Calculated properties

LiRb2S4U in P2/m
functional: r2SCAN+rVV10
occupied S 3p band center relative to the valence band maximum: -1.74 eV

Mo2VCr2N5 in R3m
functional: PBEsol
remark: doubtful
E_form: -0.60 eV per atom

PdPt2Sr2 in Immm
functional: r2SCAN
C_abs/V of a small sphere in water (400–700 nm): 17 μm²/μm³
C_abs/V of a small sphere in water (700–1350 nm): 6.5 μm²/μm³

CaCrO12P4 in C2/c
functional: r2SCAN+U
hole eff. mass (c direction): 6.0 m₀
effective mass of holes in the b direction: 8.2 m₀

Ag2AlMgZn in P3m1
functional: r2SCAN
nearest-neighbour Ag–Al distance: 2.55 Å
nearest-neighbour Ag–Zn distance: 2.55 Å
nearest-neighbour Mg–Ag distance: 2.68 Å

BaLaMn2O5 in P4/mmm
functional: r2SCAN
critical temperature for antiferromagnetic order: 511 K
TMF: 711 K
ΘCW: -59 K
spin-wave bandwidth: 120 meV
spin-wave velocity vsw (maximum): 29 km s⁻¹
slowest magnon speed: 20 km s⁻¹

Ti8C3ON3 in R-3m
functional: r2SCAN
C_abs/V of a small sphere in water (400–700 nm): 20 μm²/μm³
C_abs/V of a small sphere in water (700–1350 nm): 5.7 μm²/μm³

CsSn4O8 in I4/m
functional: r2SCAN
unscreened Drude plasma energy: 2.46 eV
minimum unscreened ħω_p over polarizations: 1.89 eV
position of the lowest plasmon resonance: 1.68 eV
interband threshold energy Eib: 5.20 eV
energy width of the transparent range above the plasmon: 3.52 eV
solar absorptivity of the opaque material: 70 %

AsAuC2Mn4 in P-6m2
functional: PBEsol+DMFT
largest lasting magnetic moment of any d shell in the paramagnetic regime: 2.450 μB
instantaneous d-shell moment (maximum over sites): 2.911 μB

RbK2OBr in P4/mmm
functional: r2SCAN+rVV10 shifted to the HSE06 gap
long-wavelength limit of the optical refractive index n∞: 1.65
high-frequency dielectric constant ε∞: 2.73
real refractive index (589 nm): 1.76
optical birefringence (λ → ∞): 0.022
Δn(589 nm): 0.024
direct absorption edge (α = 1 μm⁻¹): 2.04 eV

As2MgO6 in P63/mcm, at a temperature of 300 K
functional: r2SCAN
phonon thermal conductivity along the a axis: 18 W/mK
κL along b: 18 W/mK
phonon thermal conductivity parallel to c: 9.2 W/mK

lanthanum sulfide (La2S3) in Pnma
functional: r2SCAN+rVV10
energy above the hull (EAH): 0.0 meV atom⁻¹
E_coh: 6.08 eV per atom
density ρ: 4.98 g/cc
experimental value: density = 4.93 g/cm³ (type A); La2S3 (phase not stated): cohesive energy = 6.04 eV per atom (heats of formation)

C15 TaCo2 in Fd-3m
functional: B3LYP
volume: 13.9 Å3/atom
experimental value: volume = 12.59 Å³/atom (diffraction)

La3ZnTiS7 in P63
functional: r2SCAN
incompressibility: 53 GPa

Cd0.8125Zn0.1875Se/Cd0.5Mg0.5S0.4375Se0.5625 heterostructure on a (001) Zn0.25Cd0.75Se substrate
functional: HSE06 + spin-orbit coupling
conduction band offset ΔEc (positive if lower in Cd0.8125Zn0.1875Se): 0.522 eV
valence band offset ΔEv (positive if lower in Cd0.5Mg0.5S0.4375Se0.5625): 0.540 eV
computed Eg(Zn0.1875Cd0.8125Se): 1.49 eV
computed Eg(Cd0.5Mg0.5S0.4375Se0.5625): 2.55 eV

Ho3O6Sc in R-3
functional: HSE06
remark: 4f levels left out
computed band-gap energy: 6.09 eV